Calculated properties

* VPt2Ag (space group P4/mmm, No. 123): hybrid DFT (HSE06) (remark: without LO-TO splitting) highest zone-center phonon 297 cm⁻¹
* Mg5PdAg2 (space group Pbam): DFT (r2SCAN) bulk modulus 65 GPa
* Fr2KI3 (space group P-3m1, No. 164), ordered P-3m1 structure with 17% unlike-atom pairs: hybrid DFT (HSE06) formation energy -1.67 eV per atom
* KAgB2Br8 (space group R-3): r2SCAN+rVV10 electron mass (in the ab plane) 0.43 m_e, electron mass (along c) 0.80 m_e
* SrFeAl9 (space group P63/mmc): DFT (r2SCAN) unscreened plasma energy of free electrons 3.94 eV, least unscreened plasma energy over polarisations 3.84 eV, lowest plasmon 14.83 eV, plasmonic quality −ε1/ε2 at 633 nm 0.14, sunlight absorbed by an opaque piece 36 %, daylight through a 10 nm film 14 %
* Cr2RhB2 (space group Immm): DFT (r2SCAN) states at the Fermi level per eV per atom of its element (Cr 3d) 0.68, states at the Fermi level per eV per atom of its element (Rh 4d) 0.49, states at the Fermi level per eV per atom of its element (B 2p) 0.13
* CaCu2F12 (space group P-4m2, No. 115): hybrid DFT (HSE06) calculated band gap 2.07 eV
* RbMgVCl6 (space group C2, No. 5): r2SCAN+U+rVV10 mean Bader charge (Rb) 0.89 e, mean Bader charge (Mg) 1.74 e, mean Bader charge (V) 1.80 e, mean Bader charge (Cl) -0.74 e
* HfV2Ni4As4 (space group Pm, No. 6): DFT (r2SCAN) nearest neighbours (Ni–As) 2.30 Å, nearest neighbours (V–As) 2.45 Å, nearest neighbours (Hf–As) 2.68 Å
* crystalline Ru in contact with a-HfO2, with 2 O/nm² at the interface: DFT (r2SCAN) (remark: a learned potential made the glass; this method failed its lab check) effective work function 4.596 eV
* V6CP2 (space group C2/m, No. 12): DFT (r2SCAN) electrons per atom (filled shells, V 3d) 4.0, band centre from the Fermi level (filled shells, V 3d) -2.32 eV, electrons per atom (filled shells, C 2p) 3.3, band centre from the Fermi level (filled shells, C 2p) -4.57 eV, electrons per atom (filled shells, P 3p) 3.7, band centre from the Fermi level (filled shells, P 3p) -5.14 eV
* In2Ga4O9 (space group P-3c1): DFT (r2SCAN) rms displacement along one axis at 0 K (In) 0.032 Å, rms displacement along one axis at 0 K (Ga) 0.036 Å, rms displacement along one axis at 0 K (O) 0.052 Å
* Zn8Se7S (space group F-43m), holes: r2SCAN + spin-orbit coupling Seebeck coefficient at 300 K (doping 1e+18 per cm³) 502 μV/K, Seebeck coefficient at 300 K (doping 1e+19 per cm³) 307 μV/K, Seebeck coefficient at 300 K (doping 1e+20 per cm³) 134 μV/K, Seebeck coefficient at 300 K (doping 1e+21 per cm³) 49 μV/K
* LaMn4Si2 (space group Cmmm, No. 65): DFT (r2SCAN) states at the Fermi level 0.53 per eV per atom
* TiRhCu2 (space group I4/mmm, No. 139): DFT (r2SCAN) formation energy -0.41 eV per atom
* FrAgF6 (space group R-3m, No. 166): DFT (r2SCAN) mean Bader basin volume (Fr) 38.9 Å³, mean Bader basin volume (Ag) 9.7 Å³, mean Bader basin volume (F) 17.0 Å³
* TiNi8Ga3 (space group Pm, No. 6): DFT (r2SCAN) volume 11.5 Å³ per atom
* LaPd2Sb (space group R-3m, No. 166): DFT (r2SCAN) calculated band gap 0.00 eV
* Au2CuAl (space group P4/mmm, No. 123): DFT (r2SCAN) colour CIELAB (L*) 80, colour CIELAB (a*) 4, colour CIELAB (b*) 1, colour CIELAB (C*) 4
* Zr2Ti3Sn4 (space group P21/c, No. 14): DFT (r2SCAN) plasma frequency 2.13 eV, rms Fermi velocity 2.25 ×10⁵ m/s, resistivity times mean free path 26.3 ×10⁻¹⁶ Ω m², lowest plasma frequency 1.77 eV, highest plasma frequency 2.35 eV, resistivity times mean free path along best axis 21.9 ×10⁻¹⁶ Ω m²
* YAgSnS3 (space group Pnma, No. 62): r2SCAN shifted to the HSE06 gap refractive index at 589 nm (along a) 3.41, refractive index at 589 nm (along b) 3.33, refractive index at 589 nm (along c) 2.98
* Au2CdSnSeTe3 (space group Cm, No. 8): AM05 formation energy -0.15 eV per atom
* Ca2Ru2O7 (space group Ima2): DFT (r2SCAN) rms displacement at 298 K (Ca, a) 0.110 Å, rms displacement at 298 K (Ca, b) 0.125 Å, rms displacement at 298 K (Ca, c) 0.083 Å, rms displacement at 298 K (Ru, a) 0.057 Å, rms displacement at 298 K (Ru, b) 0.058 Å, rms displacement at 298 K (Ru, c) 0.053 Å
* YNi6Sn6 (space group Immm, No. 71): DFT (r2SCAN) states at the Fermi level 0.38 per eV per atom
* La3NiPt2Sn3 (space group P-62m, No. 189): DFT (r2SCAN) interband ε2 (0.5 eV) 40, interband ε2 (0.75 eV) 43, interband ε2 (1 eV) 37, interband ε2 (1.25 eV) 26, interband ε2 (1.5 eV) 31, interband ε2 (2 eV) 19
* K4CeY3S8 (space group R-3m, No. 166): r2SCAN+rVV10 field gradient Vzz (Y) 2.15 ×10²¹ V/m², field gradient's asymmetry (Y) 0.26
* potassium metatantalate (KTaO3) (space group Pm-3m, No. 221): DFT (LDA) volume 12.3 Å³ per atom; vs experimental value: volume = 12.69 Å³/atom (298 K, diffraction)
* hexagonal ThNi2(0001) deposited on monoclinic ScTaO4(010): r2SCAN+rVV10 with HSE06 band edges (remark: this method failed a lab check: a barrier's change between two metals on one substrate) electron barrier 1.49 eV, hole barrier 4.30 eV
* K2NiCl3F (space group Immm, No. 71): hybrid DFT (HSE06) calculated least direct gap 4.87 eV
* Nb2WFe5B2 (space group P4/mbm, No. 127): DFT (r2SCAN) largest spin moment within a sphere 1.40 μB, best other order less best altermagnet -1.0 meV per magnetic atom
* La3YFe4O12 (space group Pm, No. 6): r2SCAN+U electron density of states mass 10 m_e, effective density of conduction states at 300 K 8.5e+20 per cm³, distance to the next conduction band of its spin 0.01 eV, hole mass 1.5 m_e, hole density of states mass 1.8 m_e, effective density of valence states at 300 K 6e+19 per cm³
* La2Ru2Ga (space group Cmce, No. 64): DFT (r2SCAN) interband ε2 (0.5 eV) 30, interband ε2 (0.75 eV) 31, interband ε2 (1 eV) 32, interband ε2 (1.25 eV) 32, interband ε2 (1.5 eV) 31, interband ε2 (2 eV) 26